Experiment gives Te (selenium type, hexagonal, P3121, 3 atoms per cell) a cell volume of 102 Å³.
Experiment gives RbBe2B3O7 (Pmn21, 52 atoms per cell, 293 K, diffraction) a cell volume of 598 Å³.